Q: What does r²SCAN give for NbCoGe (space group F-43m) (at 600 K)?
A: The median mean free path of heat-carrying phonons is 24 nm, the median v_g of heat-carrying phonons is 3.3 km/s and the median lifetime of heat-carrying phonons is 7.0 ps.

Q: What does PBEsol+D3 give for the BiGa4In(11-20) surface (space group P6/mmm, No. 191) (4.7 Å thick) (remark: doubtful)?
A: The average DOS within approximately ±0.2 eV of the Fermi level is 0.429 states/eV per atom.

Q: What does r²SCAN give for Cu2HgSe4Si (space group I-42m, No. 121)?
A: The E above hull is 0.0 meV/atom, the atomization energy per atom is 3.23 eV/atom, the D_calc is 6.19 g/cm^3 and the heat of formation with spin-orbit effects included is -0.356 eV/atom.
When Cu2HgSe4Si (wurtz-stannite, Pmn21) is measured, the density is 6.248 g/cm³ (300 K, X-ray).

Task: estimate the r²SCAN result for ZrPd9Bi2 (space group P4/mmm).
Answer: calculated band gap including spin-orbit coupling 0.00 eV

Task: estimate the r2SCAN+rVV10 result for C8H12Br4Se (space group P-1, No. 2).
Answer: electron band mass 2.30 m0

Task: estimate the vdW-DF-cx result for a tungsten-for-molybdenum substitution (WMo) in BaMoO4 (space group I4_1/amd, No. 141) (1 of 8 replaced).
Answer: calculated max. energy gap near E_F 4.221 eV and calculated energy gap between occupied and unoccupied states 4.221 eV
Experiment gives BaMoO4 (I41/a) an optical gap of 4.43 eV (at an unstated temperature, by optical absorption, on a single crystal).

Task: estimate the PET-OMat-S (machine-learned potential) result for HgMg5S2Te4 (space group P3m1, No. 156).
Answer: G_VRH 12.41 GPa, E_VRH 33.61 GPa, elastic stiffness coefficient c11 55.43 GPa, elastic stiffness coefficient c12 30.73 GPa, elastic stiffness coefficient c13 29.16 GPa and elastic stiffness coefficient c33 55.07 GPa

Task: estimate the r2SCAN+rVV10 result for AgKPaSe4 (space group P2_1/m, No. 11).
Answer: N(E_F) with SOC 0.14 per eV per atom

Q: What does B3PW91 give for Cl4H2Sn2 (space group P2_1/c, No. 14)?
A: The calculated E_g (direct) is 4.702 eV.

Task: estimate the r2SCAN+rVV10 result for P4/nmm BiOBr(001) on P-3m1 SnSe2(0001).
Answer: work of separation 0.209 J/m2, smallest cross-interface atomic separation 3.62 Å and interface dipole barrier -0.0149 eV

Task: estimate the r2SCAN+rVV10 result for GaS (space group P-62c, No. 190).
Answer: energy barrier for interlayer sliding 0.28 meV Å⁻² and sliding barrier ΔE_slide (larger value if there are two inequivalent gaps) 0.28 meV Å⁻²

Q: What does MACE-MPA-0 (machine-learned potential) give for A15 Mo3Sn?
A: The speed of sound (longitudinal, polycrystalline) is 6.377 km/s, the v_t (polycrystal) is 3.264 km/s and the Debye characteristic temperature from elastic data is 426.6 K.

Task: estimate the r²SCAN result for CaGa3Mg9 (space group C2/m, No. 12).
Answer: average Bader volume of Ca 17.0 Å^3, average Bader volume of Mg 12.4 Å^3 and average Bader volume of Ga 48.7 Å^3

Task: estimate the r²SCAN result for BaO6WZr (space group P-31c, No. 163).
Answer: electron–LO-phonon coupling constant α_e 4.91, conduction-band polaron binding energy 325 meV, conduction-band polaron mass 9.1 m0, hole Fröhlich parameter α_h 3.63, binding energy E_pol of a hole polaron 232 meV and polaron-renormalised hole mass 2.8 m0

Q: What does r²SCAN give for AlIn3Y5 (space group P6_3/mcm, No. 193)?
A: The V/N is 27.2 Å3/atom.

Q: What does r²SCAN give for Fe4Si (space group I4/m, No. 87)?
A: The calculated band gap E_g is 0.00 eV.